First-principles data

- BiSbN2F2 (C2/c), isolated sheet, layer count 1: LDA cleaving energy 0.42 J/m²
- Mn2VO4 (Cm): r²SCAN mean atomic volume 11.0 Å³ per atom
- PdTe (R-3m): r²SCAN+rVV10 ΔE_f -0.30 eV per atom; vs lab value: PdTe (P63/mmc): formation enthalpy = -39 kJ/mol (298 K)
- Mg3S2Se (I-4m2): mBJ computed bandgap energy 4.41 eV
- ScTaO4 (C2/c), on the lattice of YTaO4: HSE03 computed bandgap energy 4.93 eV
- ScGaN2 (R-3m), -0.5% biaxial strain in the (0001) plane: PBE elastic strain energy 0.823 meV/atom, avg. in-plane stress (+ = tension) -2.482 GPa
- ScRh3B (Pm-3m): PBEsol mean atomic volume 13.5 Å³ per atom; vs lab value: volume = 13.56 Å³/atom (diffraction)
- InIrS3 (P21/c): HSE06 computed minimum direct band gap 2.00 eV